First-principles data

[HSE06@PBE] ordered In₀.₅Ga₀.₅N [R3̄m, rhombohedral], (0001) in-plane biaxial strain of -3%, no out-of-plane cell relaxation: calculated smallest direct gap = 2.109 eV; vs lab value: In0.5Ga0.5N (alloy, wurtzite, P63mc): band gap = 1.75 eV (film, 295 K, optical absorption)